Calculated properties

At the DFT-r2SCAN level, rhombohedral BaAu4Ga2Al (R-3m) shows a reflectance dip wavelength of 480 nm and a dip reflectance of 63 %.

At the HSE06 + spin-orbit coupling level, monoclinic GeP (C2/m) shows a σ/τ in the direction of maximum conductivity at zero doping and T = 600 K of 0.00027 ×10¹⁸ per Ω m s, a σ/τ in the direction of maximum conductivity at zero doping and T = 900 K of 0.018 ×10¹⁸ per Ω m s, an undoped electrical conductivity normalised by relaxation time τ (second principal axis, 600 K) of 0.00015 ×10¹⁸ per Ω m s, an undoped electrical conductivity normalised by relaxation time τ (second principal axis, 900 K) of 0.011 ×10¹⁸ per Ω m s, an undoped electrical conductivity normalised by relaxation time τ (third principal axis, 600 K) of 0.00012 ×10¹⁸ per Ω m s and an undoped electrical conductivity normalised by relaxation time τ (third principal axis, 900 K) of 0.0069 ×10¹⁸ per Ω m s.

According to PBEsol+DMFT, a slab model of the (001) surface of Ti2Co (~10 Å thick ({100} of the parent cubic lattice), outermost Ti replaced by Zr) has a max. long-lived d moment (PM state) of 0.510 μB, a largest instantaneous d-shell moment m_inst of 1.650 μB and a m*/m_band of 1.351.

At the r2SCAN+rVV10 with HSE06 band edges level, a V_S center in tetragonal Mg2Cd3TeS4 (I-4m2) (Wyckoff position 4f (0, 0.5, 0.64), growth conditions most favorable for the defect) (remark: further charges may be stable) shows a formation energy in the +2 charge state with the Fermi level at the valence band maximum of 0.93 eV, a formation energy in the +1 charge state with the Fermi level at the valence band maximum of 2.15 eV, a formation energy in the 0 charge state with the Fermi level at the valence band maximum of 1.90 eV, a formation energy in the -1 charge state with the Fermi level at the valence band maximum of 3.78 eV and a formation energy in the -2 charge state with the Fermi level at the valence band maximum of 5.92 eV.

At the r2SCAN+rVV10 level, C24H28Co2 (P-1) shows an electric field gradient (EFG) Vzz at cobalt nuclei of -12.3 ×10²¹ V/m², an EFG asymmetry (Co) of 0.77, a Co quadrupolar coupling magnitude of 125 MHz and a highest ν_NQR(Co) of 25.1 MHz.

At the r2SCAN with HSE06 band edges level, an O_i center in hexagonal In3PO4 (P6_3) (in the growth limit that most favours this defect) (remark: further charges may be stable) shows a formation energy in the 0 charge state with the Fermi level at the valence band maximum of 1.61 eV, a formation energy in the -1 charge state with the Fermi level at the valence band maximum of 2.14 eV and a formation energy in the -2 charge state with the Fermi level at the valence band maximum of 2.73 eV.

According to BEEF-vdW, tetragonal CeSeBr (P4/nmm) has a calculated energy gap of 0.00 eV.

At the DFT-r2SCAN level, mullite-type Bi2Fe4O9 shows a largest local moment of 3.82 μB, a Js of 0.00 T and an energy of the lowest non-ferromagnetic order relative to the ferromagnetic state of -284 meV per magnetic atom. Experimentally, it has an ordered moment of 3.73 μB (single crystal, for Fe, 15 K, single-crystal neutron diffraction).

According to r2SCAN shifted to the HSE06 gap + spin-orbit coupling, orthorhombic Fr2TlAs (Amm2) has a calculated absorption onset energy minus bandgap of 0.04 eV, a direct-transition absorption onset at α = 10 × 10⁴ cm⁻¹ of 1.31 eV, a direct contribution to the absorption coefficient at 589 nm of 25 per μm and an ideal solar cell efficiency η (thickness L = 0.5 μm, direct absorption) of 9.6 %.

At the DFT-r2SCAN level, Mg2PN3 (Cmc21) shows an average Bader volume of Mg of 5.1 Å3, an average Bader volume of P of 3.5 Å3 and an average Bader volume of N of 17.0 Å3.

At the r2SCAN+D3(BJ) level, a free-standing 2D crystal of orthorhombic TaMoTe4 (Pmn2_1) (1-layer slab) shows an energy of cleavage of 0.49 J m-2.

According to r2SCAN + spin-orbit coupling, monoclinic RbYCuCl5 (C2/c) has a valence-band spin splitting of 0.00 meV, a linear-in-k valence-band spin-splitting parameter of 0.00 eV Å, a CB spin splitting of 0.00 meV and a spin-splitting coefficient αCB of 0.00 eV Å.